We ran r²SCAN on a Cu-on-Cd substitution (CuCd) (site 1 of 2) in Cd3MgTe4 (#38) (1 in every 12 substituted) and found that its lattice parameter a is 4.557 angstrom, its unit-cell edge length b is 9.198 angstrom, its lattice parameter c is 13.04 angstrom, its doped-site bond distance d_avg, averaged over the 4 nearest neighbours is 2.601 angstrom and its relative variation of the volume per atom is -2.090 %.

When Y substituting for La in LaCu2Zn4 (I4/mmm) (1 in 4) is calculated with r²SCAN, the lattice parameter a is 6.611 angstrom, the lattice parameter c is 5.086 angstrom, the doped-site bond distance d_avg, averaged over the 12 nearest neighbours is 2.986 angstrom and the relative variation of the volume per atom is -1.587 %.

When In substituting for Zn in SrAgZnSi2 (I-4m2) (1 in 5) is calculated with r²SCAN, the lattice parameter a is 4.350 angstrom, the lattice parameter c is 10.55 angstrom, the doped-site bond distance d_avg, averaged over the 4 nearest neighbours is 2.713 angstrom and the relative variation of the volume per atom is 2.064 %.

When Hf4GeC2P (#187) is calculated with r²SCAN, the lattice parameter a is 3.363 angstrom and the lattice parameter c is 12.68 angstrom.

We ran GGA-PBEsol on Ni3Pd3Co4 (#156) and found that its lattice parameter a is 2.581 angstrom and its lattice parameter c is 20.57 angstrom.

When 2-MnP4 ((010) in-plane biaxial strain of +1%) is calculated with HSE, the lattice parameter a is 5.121 angstrom, the unit-cell edge length b is 5.775 angstrom, the lattice parameter c is 5.872 angstrom, the ρ_calc is 4.095 g/cm³, the average nearest-neighbor distance is 2.208 angstrom and the shortest center-to-vertex distance in the P coordination polyhedron is 2.186 angstrom. In experiments on MnP4 (P-1), a = 5.861, b = 5.104, c = 5.836 Å (diffraction, on the paper's own axes). In experiments on unstrained MnP4 (triclinic 2-layer (2L), P-1), the density is 4.065 g/cm³ (298 K, X-ray density).

When TaLaO4 (#88) (under 15 GPa pressure) is calculated with r²SCAN, the lattice parameter a is 5.271 angstrom, the lattice parameter c is 10.97 angstrom, the ρ_calc is 8.370 g/cm³, the average nearest-neighbor distance is 1.960 angstrom, the shortest center-to-vertex distance in the La coordination polyhedron is 2.412 angstrom and the first-shell La bond distance (max.) is 2.418 angstrom.

When Zr2VFe3 (R-3m) is calculated with r²SCAN (remark: doubtful), the lattice parameter a is 5.096 angstrom, the lattice parameter c is 12.30 angstrom, the ρ_calc is 7.221 g/cm³ and the average nearest-neighbor distance is 2.668 angstrom.

We ran r²SCAN on a Cd-on-Ga substitution (CdGa) (site 1 of 4) in Al4Ga4NP7 (#1) (1 in every 8 substituted) and found that its lattice parameter a is 3.801 angstrom, its unit-cell edge length b is 6.536 angstrom, its lattice parameter c is 12.65 angstrom, its doped-site bond distance d_avg, averaged over the 4 nearest neighbours is 2.496 angstrom and its relative variation of the volume per atom is 1.324 %.

We ran r²SCAN on ZrGeTe4 (#36) and found that its lattice parameter a is 4.032 angstrom, its unit-cell edge length b is 16.774 angstrom and its lattice parameter c is 11.150 angstrom. Experiment gives it a = 3.979, b = 15.93, c = 10.996 Å (150 K, diffraction, on the paper's own axes).

When a Sr-on-Gd substitution (SrGd) in Ti2Gd2O7 (#227) (1 in every 8 substituted) is calculated with GGA-PBEsol, the lattice parameter a is 10.15 angstrom, the doped-site bond distance d_avg, averaged over the 2 nearest neighbours is 2.312 angstrom and the relative variation of the volume per atom is 0.889 %.

We ran r²SCAN on As substituting for Ge in CuTiGe (Pnma) (12.5% As) and found that its lattice parameter a is 6.290 angstrom, its unit-cell edge length b is 3.761 angstrom, its lattice parameter c is 7.292 angstrom, its doped-site bond distance d_avg, averaged over the 9 nearest neighbours is 2.561 angstrom and its relative variation of the volume per atom is 0.039 %.

We ran revPBE+D3 on In2Li2SiSe6 (#9) and found that its lattice parameter a is 12.503 angstrom, its unit-cell edge length b is 7.144 angstrom, its lattice parameter c is 12.493 angstrom and its beta is 110.58 °. Measurements on it find a = 12.621, b = 7.379, c = 12.58 Å (single crystal, 296 K, single-crystal diffraction, on the paper's own axes).

When TiTe (#62) is calculated with r²SCAN, the lattice parameter a is 6.791 angstrom, the unit-cell edge length b is 3.783 angstrom, the lattice parameter c is 6.718 angstrom, the ρ_calc is 6.753 g/cm³ and the average nearest-neighbor distance is 2.702 angstrom.

When perite (BiPbO2Cl) is calculated with SCAN, the lattice parameter a is 5.638 angstrom, the unit-cell edge length b is 12.393 angstrom and the lattice parameter c is 5.585 angstrom. Measurements on it find a = 5.627, b = 12.425, c = 5.575 Å (diffraction, on the paper's own axes).

We ran r²SCAN+D3(BJ) on GeSiC2 (#187) and found that its lattice parameter a is 3.147 angstrom, its lattice parameter c is 6.987 angstrom, its ρ_calc is 3.457 g/cm³, its average nearest-neighbor distance is 1.817 angstrom, its shortest center-to-vertex distance in the Si coordination polyhedron is 1.817 angstrom and its first-shell Si bond distance (max.) is 1.817 angstrom.

We ran r²SCAN on cubic CdSe (#216) (ε_[111] = -1.5%, uniaxial) and found that its lattice parameter a is 6.127 angstrom, its ρ_calc is 5.528 g/cm³, its average nearest-neighbor distance is 2.648 angstrom, its shortest center-to-vertex distance in the Cd coordination polyhedron is 2.648 angstrom, its first-shell Cd bond distance (max.) is 2.655 angstrom and its average lateral strain is 0.469 %. Measurements on unstrained CdSe (sphalerite, F-43m) find a density of 5.57 g/cm³. Measurements on unstrained CdSe (zincblende, F-43m) find a = 6.078 Å (300 K).

We ran r²SCAN on a Sn-on-Sb substitution (SnSb) in a sheet of Bi2Sb2Ga2Te9 (1 in every 4 substituted) and found that its lattice parameter a is 4.247 angstrom, its z_max − z_min of the atomic positions is 7.999 angstrom, its doped-site bond distance d_avg, averaged over the 6 nearest neighbours is 3.110 angstrom and its areal strain based on area per atom is -0.340 %.

When hexagonal Pd2Ge ((0001) in-plane biaxial strain of +3%) is calculated with r²SCAN, the lattice parameter a is 6.883 angstrom, the lattice parameter c is 3.308 angstrom, the ρ_calc is 10.48 g/cm³, the average nearest-neighbor distance is 2.564 angstrom, the shortest center-to-vertex distance in the Ge coordination polyhedron is 2.516 angstrom and the first-shell Ge bond distance (max.) is 2.701 angstrom. In experiments on unstrained Pd2Ge (Fe2P type, P-62m), the density is 10.69 g/cm³ (X-ray density). In experiments on unstrained Pd2Ge (Fe2P type, P-62m), a = 6.673, c = 3.386 Å.

When V3BiPb3O12 (#9) is calculated with HSEsol, the lattice parameter a is 10.712 angstrom, the unit-cell edge length b is 15.144 angstrom, the lattice parameter c is 9.270 angstrom and the beta is 125.30 °.

When BeO (#176) (under 1.5 GPa pressure) is calculated with r²SCAN, the lattice parameter a is 6.378 angstrom, the lattice parameter c is 2.742 angstrom, the ρ_calc is 2.579 g/cm³, the average nearest-neighbor distance is 1.572 angstrom, the shortest center-to-vertex distance in the O coordination polyhedron is 1.572 angstrom and the first-shell O bond distance (max.) is 1.735 angstrom. In experiments on BeO (alpha, hexagonal, P63mc) at ambient pressure, the density is 3 g/cm³.

We ran r²SCAN on AlGa2As3 (#156) (under 4 GPa pressure) and found that its lattice parameter a is 3.946 angstrom, its lattice parameter c is 9.662 angstrom, its ρ_calc is 4.986 g/cm³, its average nearest-neighbor distance is 2.414 angstrom, its shortest center-to-vertex distance in the As coordination polyhedron is 2.412 angstrom and its first-shell As bond distance (max.) is 2.420 angstrom.

We ran r²SCAN+D3 on ferroselite (FeSe2) and found that its lattice parameter a is 4.758 angstrom, its unit-cell edge length b is 5.731 angstrom and its lattice parameter c is 3.564 angstrom. In experiments on it, a = 4.804, b = 5.784, c = 3.586 Å (diffraction, on the paper's own axes).

We ran r²SCAN+D3(BJ) on C6H4S4 (#14) (under 1.5 GPa pressure) and found that its lattice parameter a is 13.31 angstrom, its unit-cell edge length b is 3.739 angstrom, its lattice parameter c is 17.54 angstrom, its ρ_calc is 1.954 g/cm³, its average nearest-neighbor distance is 1.305 angstrom and its shortest center-to-vertex distance in the C coordination polyhedron is 1.079 angstrom.